## V3Co (A15, Pm-3n, Z = 2)
Measured results
unit cell volume: 102.2 Å³

## YbB12 (Fm-3m, 52 atoms per cell, 160 K, diffraction)
Measured results
unit cell volume: 415.1 Å³

## MnPt5As (anti-CeCoIn5-type tetragonal, P4/mmm, 7 atoms per cell, XRD)
Measured results
unit cell volume: 108 Å³

## Cs2NaInCl6 (Fm-3m, Z = 4, powder X-ray diffraction)
Measured results
unit cell volume: 1170 Å³

## BaIr2 (Fd-3m, Z = 8, 293 K, powder X-ray diffraction)
Measured results
unit cell volume: 519.3 Å³

## NiS (NiAs type, P63/mmc, 4 atoms per cell, form stable above 485 C)
Measured results
unit cell volume: 54.79 Å³

## MgB2 (P6/mmm, Z = 1, X-ray diffraction)
Measured results
unit cell volume: 29.02 Å³

## Na2UO4 (Pccn, Z = 4, diffraction)
Measured results
unit cell volume: 405.8 Å³